Simulation summary

Compound  Space group  Method  Result  measured
Cu₂GaAl intermetallic  Pmmn  DFT (r2SCAN)  energy above the convex hull 70 meV/atom; cohesive energy (E_coh) 3.67 eV/atom; density of states at the Fermi energy 0.16 per eV per atom; bare electronic specific heat coefficient γ 1.52 mJ/(mol K²); density 7.10 g cm⁻³  -
magnesium nickel arsenide Mg₆Ni₁₆As₇  Fm3̄m  DFT (r2SCAN)  energy above the convex hull 8 meV/atom; cohesive energy (E_coh) 3.96 eV/atom; density of states at the Fermi energy 0.42 per eV per atom; bare electronic specific heat coefficient γ 29.0 mJ/(mol K²); density 7.16 g cm⁻³  -
calcium palladium germanide Ca₃Pd₇Ge₄  C2/m  DFT (r2SCAN)  energy above the convex hull 21 meV/atom; cohesive energy (E_coh) 4.34 eV/atom; density of states at the Fermi energy 0.46 per eV per atom; bare electronic specific heat coefficient γ 15.3 mJ/(mol K²); density 7.65 g cm⁻³  -
scandium ruthenium carbide Sc₃RuC₃  Cmcm  DFT (r2SCAN)  energy above the convex hull 71 meV/atom; cohesive energy (E_coh) 6.41 eV/atom; density of states at the Fermi energy 0.64 per eV per atom; bare electronic specific heat coefficient γ 10.57 mJ/(mol K²); density 4.75 g cm⁻³  -
palladium gold antimonide Pd₉AuSb₂  P4/mmm  DFT (r2SCAN)  energy above the convex hull 18 meV/atom; cohesive energy (E_coh) 4.09 eV/atom; density of states at the Fermi energy 0.46 per eV per atom; bare electronic specific heat coefficient γ 13.0 mJ/(mol K²); density 12.1 g cm⁻³; formation enthalpy with spin-orbit coupling -0.298 eV/atom  -
TaVMn₂ intermetallic  P4/mmm  DFT (r2SCAN)  energy above the convex hull 88 meV/atom; cohesive energy (E_coh) 4.86 eV/atom; density of states at the Fermi energy 0.25 per eV per atom; bare electronic specific heat coefficient γ 2.32 mJ/(mol K²); density 10.98 g cm⁻³; formation enthalpy with spin-orbit coupling -0.096 eV/atom  -
MgCoNi  Amm2  DFT (r2SCAN)  energy above the convex hull 27 meV/atom; cohesive energy (E_coh) 3.77 eV/atom; density of states at the Fermi energy 0.62 per eV per atom; bare electronic specific heat coefficient γ 4.41 mJ/(mol K²); density 6.03 g cm⁻³  -
NiPt intermetallic  Pm  DFT (r2SCAN)  energy above the convex hull 37 meV/atom; cohesive energy (E_coh) 5.26 eV/atom; density of states at the Fermi energy 0.77 per eV per atom; bare electronic specific heat coefficient γ 3.60 mJ/(mol K²); density 15.84 g cm⁻³; formation enthalpy with spin-orbit coupling -0.085 eV/atom  NiPt (P4/mmm): formation enthalpy = -19 kJ/mol, or -0.096 eV/atom (298 K, calorimetry); Pt0.5Ni0.5 (alloy, disordered fcc, Fm-3m): Sommerfeld coefficient = 12.81 mJ/(mol K²) (polycrystal, disordered, low-temperature specific heat)
Ti2P  I4/mmm  DFT (r2SCAN)  energy above the convex hull 30 meV/atom; cohesive energy (E_coh) 5.39 eV/atom; density of states at the Fermi energy 0.55 per eV per atom; bare electronic specific heat coefficient γ 3.87 mJ/(mol K²); density 4.78 g cm⁻³  Ti2P (phase not stated): density = 4.67 g/cm³ (X-ray)
Ti4NbGa3  I4/mcm  DFT (r2SCAN)  energy above the convex hull 11 meV/atom; cohesive energy (E_coh) 4.70 eV/atom; density of states at the Fermi energy 0.67 per eV per atom; bare electronic specific heat coefficient γ 12.56 mJ/(mol K²); density 6.24 g cm⁻³  -
LaY3Co2  C2/m  DFT (r2SCAN)  energy above the convex hull 62 meV/atom; cohesive energy (E_coh) 4.31 eV/atom; density of states at the Fermi energy 0.74 per eV per atom; bare electronic specific heat coefficient γ 10.38 mJ/(mol K²); density 5.47 g cm⁻³  -
PtZnSn  Pnma  DFT (r2SCAN)  energy above the convex hull 27 meV/atom; cohesive energy (E_coh) 3.94 eV/atom; density of states at the Fermi energy 0.37 per eV per atom; bare electronic specific heat coefficient γ 2.61 mJ/(mol K²); density 10.66 g cm⁻³; formation enthalpy with spin-orbit coupling -0.457 eV/atom  -
strontium manganese iridium oxide Sr₂MnIrO₆  I4/m  r2SCAN+U  energy above the convex hull 19 meV/atom; density of states at the Fermi energy 0.42 per eV per atom; bare electronic specific heat coefficient γ 9.8 mJ/(mol K²); density 7.08 g cm⁻³; formation enthalpy with spin-orbit coupling -2.237 eV/atom  -
CoIrZn intermetallic  I4mm  DFT (r2SCAN)  energy above the convex hull 101 meV/atom; cohesive energy (E_coh) 4.50 eV/atom; density of states at the Fermi energy 0.39 per eV per atom; bare electronic specific heat coefficient γ 2.73 mJ/(mol K²); density 13.67 g cm⁻³; formation enthalpy with spin-orbit coupling -0.057 eV/atom  -
Mg₃Zr₂Cu₄ intermetallic  P3̄m1  DFT (r2SCAN)  energy above the convex hull 76 meV/atom; cohesive energy (E_coh) 3.65 eV/atom; density of states at the Fermi energy 0.45 per eV per atom; bare electronic specific heat coefficient γ 9.63 mJ/(mol K²); density 5.65 g cm⁻³  -
NbIr₆Zn₅ intermetallic  Cmmm  DFT (r2SCAN)  energy above the convex hull 63 meV/atom; cohesive energy (E_coh) 5.07 eV/atom; density of states at the Fermi energy 0.32 per eV per atom; bare electronic specific heat coefficient γ 9.0 mJ/(mol K²); density 15.59 g cm⁻³; formation enthalpy with spin-orbit coupling -0.332 eV/atom  -
ScIr₆Ga₅ intermetallic  Immm  DFT (r2SCAN)  energy above the convex hull 4 meV/atom; cohesive energy (E_coh) 5.67 eV/atom; density of states at the Fermi energy 0.28 per eV per atom; bare electronic specific heat coefficient γ 7.9 mJ/(mol K²); density 15.06 g cm⁻³; formation enthalpy with spin-orbit coupling -0.567 eV/atom  -
yttrium vanadium germanide YV₂Ge₂  I4/mmm  DFT (r2SCAN)  energy above the convex hull 15 meV/atom; cohesive energy (E_coh) 4.87 eV/atom; density of states at the Fermi energy 0.42 per eV per atom; bare electronic specific heat coefficient γ 4.90 mJ/(mol K²); density 6.35 g cm⁻³  -
CeAuAl₃ intermetallic  I4mm  DFT (r2SCAN)  energy above the convex hull 0.0 meV/atom; cohesive energy (E_coh) 4.31 eV/atom; density of states at the Fermi energy 0.28 per eV per atom; bare electronic specific heat coefficient γ 3.30 mJ/(mol K²); density 6.82 g cm⁻³; formation enthalpy with spin-orbit coupling -0.679 eV/atom  Sommerfeld coefficient = 227 mJ/(mol K²) (in the antiferromagnetic state, below 1 K, by heat capacity, on a polycrystal)
V2NiP3  C2/m  DFT (r2SCAN)  energy above the convex hull 45 meV/atom; cohesive energy (E_coh) 4.76 eV/atom; density of states at the Fermi energy 0.42 per eV per atom; bare electronic specific heat coefficient γ 5.94 mJ/(mol K²); density 5.26 g cm⁻³  -
Fe₂Ni₂Ir₅ intermetallic  C2/m  DFT (r2SCAN)  energy above the convex hull 82 meV/atom; cohesive energy (E_coh) 6.06 eV/atom; density of states at the Fermi energy 0.87 per eV per atom; bare electronic specific heat coefficient γ 18.45 mJ/(mol K²); density 16.7 g cm⁻³; formation enthalpy with spin-orbit coupling -0.036 eV/atom  -
rock-salt EuS  Fm3̄m  r2SCAN+rVV10  energy above the convex hull 0.0 meV/atom; cohesive energy (E_coh) 5.23 eV/atom; density of states at the Fermi energy 0.38 per eV per atom; bare electronic specific heat coefficient γ 1.80 mJ/(mol K²); density 6.15 g cm⁻³  cohesive energy = 204.8 kcal/mol, or 4.44 eV per atom (298 K), density = 5.75 g/cm³ (cubic, theoretical density)
ScMg₂Pd intermetallic  Cmcm  DFT (r2SCAN)  energy above the convex hull 16 meV/atom; cohesive energy (E_coh) 3.34 eV/atom; density of states at the Fermi energy 0.56 per eV per atom; bare electronic specific heat coefficient γ 5.28 mJ/(mol K²); density 4.12 g cm⁻³  -
barium magnesium platinum germanide Ba₂MgPt₃Ge₄  P4̄m2  DFT (r2SCAN)  energy above the convex hull 86 meV/atom; cohesive energy (E_coh) 4.57 eV/atom; density of states at the Fermi energy 0.48 per eV per atom; bare electronic specific heat coefficient γ 11.4 mJ/(mol K²); density 9.07 g cm⁻³; formation enthalpy with spin-orbit coupling -0.726 eV/atom  -